Computed values

* rhombohedral BaIr12B6 [R-3m]: DFT-r2SCAN energy above hull 31 meV/atom, cohesive energy 6.83 eV/atom, states at Fermi level 0.69 per eV per atom, unenhanced Sommerfeld coefficient 31.2 mJ/(mol K²), density 16.66 g/cm³, formation energy with spin-orbit coupling -0.248 eV/atom
* cubic PtSi2 [Fm-3m]: DFT-r2SCAN energy above hull 31 meV/atom, cohesive energy 5.43 eV/atom, states at Fermi level 0.25 per eV per atom, unenhanced Sommerfeld coefficient 1.74 mJ/(mol K²), density 8.71 g/cm³, formation energy with spin-orbit coupling -0.434 eV/atom
* hexagonal HfPtZn [P-62m]: DFT-r2SCAN energy above hull 31 meV/atom, cohesive energy 5.38 eV/atom, states at Fermi level 0.50 per eV per atom, unenhanced Sommerfeld coefficient 3.51 mJ/(mol K²), density 14.26 g/cm³, formation energy with spin-orbit coupling -0.875 eV/atom
* orthorhombic LaNiAl [Pnma]: DFT-r2SCAN energy above hull 29 meV/atom, cohesive energy 4.56 eV/atom, states at Fermi level 0.30 per eV per atom, unenhanced Sommerfeld coefficient 2.10 mJ/(mol K²), density 6.24 g/cm³ [measured: LaNiAl (phase not stated): Sommerfeld coefficient 1.899 mJ/(mol K²) (heat capacity)]
* monoclinic Ca3PdSn3 [C2/m]: DFT-r2SCAN energy above hull 0.0 meV/atom, cohesive energy 3.67 eV/atom, states at Fermi level 0.29 per eV per atom, unenhanced Sommerfeld coefficient 4.83 mJ/(mol K²), density 5.11 g/cm³, formation energy with spin-orbit coupling -0.795 eV/atom
* monoclinic Ca8Pt2Cu [Cm]: DFT-r2SCAN energy above hull 86 meV/atom, cohesive energy 3.31 eV/atom, states at Fermi level 0.70 per eV per atom, unenhanced Sommerfeld coefficient 18.1 mJ/(mol K²), density 3.83 g/cm³, formation energy with spin-orbit coupling -0.391 eV/atom
* trigonal HfTa3Cr8 [P3m1]: DFT-r2SCAN energy above hull 78 meV/atom, cohesive energy 4.77 eV/atom, states at Fermi level 0.64 per eV per atom, unenhanced Sommerfeld coefficient 18.1 mJ/(mol K²), density 11.32 g/cm³, formation energy with spin-orbit coupling 0.071 eV/atom
* monoclinic Y6InTe5 [C2/m]: r²SCAN+rVV10 energy above hull 0.0 meV/atom, cohesive energy 4.87 eV/atom, states at Fermi level 0.42 per eV per atom, unenhanced Sommerfeld coefficient 11.8 mJ/(mol K²), density 6.09 g/cm³, formation energy with spin-orbit coupling -1.431 eV/atom
* YScIr2Ge4 [Immm]: DFT-r2SCAN energy above hull 0.0 meV/atom, cohesive energy 5.57 eV/atom, states at Fermi level 0.31 per eV per atom, unenhanced Sommerfeld coefficient 5.84 mJ/(mol K²), density 9.20 g/cm³, formation energy with spin-orbit coupling -0.827 eV/atom
* tetragonal ScMg2Pd9 [P4/mmm]: DFT-r2SCAN energy above hull 10 meV/atom, cohesive energy 4.29 eV/atom, states at Fermi level 0.96 per eV per atom, unenhanced Sommerfeld coefficient 27.1 mJ/(mol K²), density 9.46 g/cm³
* tetragonal ScMgHfFe [P4mm]: DFT-r2SCAN energy above hull 87 meV/atom, cohesive energy 4.22 eV/atom, states at Fermi level 0.44 per eV per atom, unenhanced Sommerfeld coefficient 4.12 mJ/(mol K²), density 6.46 g/cm³, formation energy with spin-orbit coupling -0.031 eV/atom
* CrRhIr2 [Amm2]: DFT-r2SCAN energy above hull 34 meV/atom, cohesive energy 5.98 eV/atom, states at Fermi level 0.85 per eV per atom, unenhanced Sommerfeld coefficient 8.00 mJ/(mol K²), density 16.43 g/cm³, formation energy with spin-orbit coupling -0.188 eV/atom
* Ba5SrSb4 [C2/m]: r²SCAN+rVV10 energy above hull 78 meV/atom, cohesive energy 3.64 eV/atom, states at Fermi level 0.04 per eV per atom, unenhanced Sommerfeld coefficient 1.0 mJ/(mol K²), density 4.84 g/cm³, formation energy with spin-orbit coupling -1.217 eV/atom
* tetragonal TlNi2S2 [I4/mmm]: DFT-r2SCAN energy above hull 55 meV/atom, cohesive energy 3.85 eV/atom, states at Fermi level 0.66 per eV per atom, unenhanced Sommerfeld coefficient 7.85 mJ/(mol K²), density 6.97 g/cm³, formation energy with spin-orbit coupling -0.365 eV/atom [measured: Sommerfeld coefficient 30.55 mJ/(mol K²) (below 6 K, from the heat capacity, on a single crystal)]
* Zr2CoGe [Pmn21]: DFT-r2SCAN energy above hull 76 meV/atom, cohesive energy 5.57 eV/atom, states at Fermi level 0.86 per eV per atom, unenhanced Sommerfeld coefficient 8.12 mJ/(mol K²), density 7.29 g/cm³
* Ir6CuGa5 [Cmmm]: DFT-r2SCAN energy above hull 0.0 meV/atom, cohesive energy 5.47 eV/atom, states at Fermi level 0.20 per eV per atom, unenhanced Sommerfeld coefficient 5.6 mJ/(mol K²), density 15.9 g/cm³, formation energy with spin-orbit coupling -0.369 eV/atom
* tetragonal Ca2FeNi3As4 [P-4m2]: DFT-r2SCAN energy above hull 11 meV/atom, cohesive energy 4.11 eV/atom, states at Fermi level 0.48 per eV per atom, unenhanced Sommerfeld coefficient 11.4 mJ/(mol K²), density 6.16 g/cm³
* K6ZnP5 [Pmmn]: r²SCAN+rVV10 energy above hull 7 meV/atom, cohesive energy 2.63 eV/atom, states at Fermi level 0.13 per eV per atom, unenhanced Sommerfeld coefficient 3.7 mJ/(mol K²), density 2.19 g/cm³
* rhombohedral MgNi4P2 [R-3m]: DFT-r2SCAN energy above hull 103 meV/atom, cohesive energy 4.34 eV/atom, states at Fermi level 0.54 per eV per atom, unenhanced Sommerfeld coefficient 8.89 mJ/(mol K²), density 6.09 g/cm³
* rhombohedral Sr4Ag2Ga [R-3m]: DFT-r2SCAN energy above hull 66 meV/atom, cohesive energy 2.50 eV/atom, states at Fermi level 0.62 per eV per atom, unenhanced Sommerfeld coefficient 10.22 mJ/(mol K²), density 4.49 g/cm³
* Ni3Pt [Cmcm]: DFT-r2SCAN energy above hull 76 meV/atom, cohesive energy 4.92 eV/atom, states at Fermi level 1.11 per eV per atom, unenhanced Sommerfeld coefficient 10.44 mJ/(mol K²), density 12.87 g/cm³, formation energy with spin-orbit coupling -0.013 eV/atom
* orthorhombic Sc5Pt2 [Ibam]: DFT-r2SCAN energy above hull 25 meV/atom, cohesive energy 5.37 eV/atom, states at Fermi level 0.93 per eV per atom, unenhanced Sommerfeld coefficient 15.40 mJ/(mol K²), density 7.12 g/cm³, formation energy with spin-orbit coupling -0.876 eV/atom
* tetragonal Ra2YCr3O8 [P4/mmm]: r²SCAN+U energy above hull 94 meV/atom, states at Fermi level 0.12 per eV per atom, unenhanced Sommerfeld coefficient 4.1 mJ/(mol K²), density 7.51 g/cm³, formation energy with spin-orbit coupling -2.711 eV/atom
* tetragonal HfCo5Al4 [P4/mmm]: DFT-r2SCAN energy above hull 78 meV/atom, cohesive energy 4.90 eV/atom, states at Fermi level 0.26 per eV per atom, unenhanced Sommerfeld coefficient 6.2 mJ/(mol K²), density 7.81 g/cm³, formation energy with spin-orbit coupling -0.468 eV/atom